First-principles data

Q: What does MACE-MPA-0 (machine-learned potential) give for W₅Ta₄ [C2/m]?
A: The lowest Γ-point phonon frequency excluding acoustic modes (imaginary reported as negative) is 82.90 cm^-1.

Task: estimate the r²SCAN result for Mg₃Pd₂Zn [P4/mmm].
Answer: C11 102 GPa, C12 76.5 GPa, C13 72.4 GPa, C33 101 GPa, C44 64.7 GPa and C66 61.3 GPa

Task: estimate the r²SCAN result for CaSi on a Si (001) substrate, with segregated Ir.
Answer: interfacial energy γ 0.40 J m-2

Q: What does HSE give for Ba₂CrS₄ [Pnma]?
A: The calculated direct gap Eg^dir is 1.60 eV.

Q: What does r²SCAN give for Ba(ClO₃)₂ [Fdd2]?
A: The number of electrons in occupied 5p states per Ba atom is 6.0, the mean energy of the filled barium 5p states measured from the valence band edge is -10.12 eV, the number of electrons in occupied 3p states per Cl atom is 2.4, the mean energy of the filled chlorine 3p states measured from the valence band edge is -6.57 eV, the number of electrons in occupied 2p states per O atom is 4.8 and the mean energy of the filled oxygen 2p states measured from the valence band edge is -2.61 eV.

Task: estimate the r²SCAN+rVV10 result for K₂LiScCl₆ [P2₁/c].
Answer: minimum Sc–Cl interatomic distance 2.48 Å, minimum Li–Cl interatomic distance 2.54 Å and minimum K–Cl interatomic distance 3.12 Å

Q: What does PBEsol+SOC give for Ba5Ga5Sn [P-6m2]?
A: The plasma frequency along the a axis is 2.6 eV and the Drude plasma energy ħω_p in the c direction is 2.2 eV.

Q: What does HSEsol give for AlB2-type ScB₂?
A: The modulus of elasticity in shear (isotropic) is 220 GPa, the isotropic modulus of elasticity E is 487 GPa, the Poisson's ratio (polycrystalline average) is 0.109, the single-crystal elastic constant C11 is 548 GPa, the single-crystal elastic constant C12 is 49.3 GPa and the single-crystal elastic constant C13 is 65.8 GPa.
Experimentally, it has a Young's modulus of 480 GPa (experiment quoted from Levchenko et al.).